First-principles data

With r2SCAN+U, we obtain for Cu6FeO8 in Fm-3m a mean Bader basin volume (Cu) of 13.7 Å³, a mean Bader basin volume (Fe) of 7.9 Å³ and a mean Bader basin volume (O) of 11.5 Å³. With strained cells' levels (r2SCAN, without spin-orbit coupling), we obtain for InSnTe$_{3}$ in R$\bar{3}$ (temperature: 900, bands: hse06, carriers: electrons, doping: 19) an electrons' deformation potential of 4.3 eV. With r2SCAN+rVV10, we obtain for the C15 YRh$_{2}$(111)/hexagonal SrAgP(0001) interface, fit 2 (remark: this method failed a lab check: work of separation) a work of separation of 2.49 J/m². Calculations on Dion–Jacobson layered perovskite RbLaNb$_{2}$O$_{7}$ in P4/mmm with r2SCAN yield an electron effective mass of 0.58 electron masses. Calculations on Ba on K's site in K5Y2Si4O13F in P21/m (site 2e at 0.3 0.25 0.49, in the growth that favours it most) with r2SCAN with HSE06 band edges (remark: further charges may be stable) yield a formation energy with Fermi level at valence band top (charge +1) of -3.66 eV and a formation energy with Fermi level at valence band top (charge -1) of 8.94 eV. Calculations on α-O in C2/m (at 4.5 gigapascals) with HSE06+D3 yield a magnetic moment of 1.00 μB per atom. Calculations on TaNi$_{2}$ in I4/mmm with HSE06 yield a volume of 12.9 Å³ per atom. As measured, it has a volume of 13.11 Å³/atom (diffraction). Calculations on Pb$_{2}$EuAtF$_{5}$ in P4/nmm with r2SCAN yield a magnetisation of 0.46 T.